face-centered cubic Au(111) on an orthorhombic Ba<sub>2</sub>ZnSb<sub>2</sub>(010) substrate by r2SCAN+rVV10 with HSE06 band edges (remark: this method failed a lab check: a barrier's change between two metals on one substrate) -> electron barrier 0.335 eV, hole barrier 0.280 eV
Ba<sub>2</sub>YBiO<sub>6</sub> (R-3) by r²SCAN -> volume 16 Å³ per atom [observed: Ba2YBiO6 (Fm-3m): volume = 15.73 Å³/atom (diffraction)]
Zr<sub>2</sub>CuSi<sub>2</sub> (C2/m) by r²SCAN -> states at the Fermi level per eV per atom of its element (Zr 4d) 0.77, states at the Fermi level per eV per atom of its element (Cu 3d) 0.12, states at the Fermi level per eV per atom of its element (Si 3p) 0.14
LaRhAsO (P4/nmm) by vdW-DF-C09 -> calculated band gap 0.0 eV
TiSi<sub>2</sub>(111) [Fddd] on a tetragonal SnO<sub>2</sub>(110) substrate by r2SCAN+rVV10 with HSE06 band edges (remark: this method failed a lab check: a barrier's change between two metals on one substrate) -> electron barrier -0.25 eV, hole barrier 3.11 eV
Pd<sub>2</sub>MoO<sub>6</sub> (P4<sub>2</sub>/mnm) by r²SCAN -> energy above hull 95 meV/atom, cohesive energy 4.54 eV/atom, density 6.70 g/cm³
D022 VAl3 (I4/mmm) by r²SCAN -> field gradient Vzz (V) -4.37 ×10²¹ V/m², field gradient's asymmetry (V) 0.00, quadrupole coupling size (V) 5.49 MHz, highest NQR line (V) 1.18 MHz
UPd₂Al₃ (P6/mmm), (112̄0) surface plane by r²SCAN -> work function 4.1 eV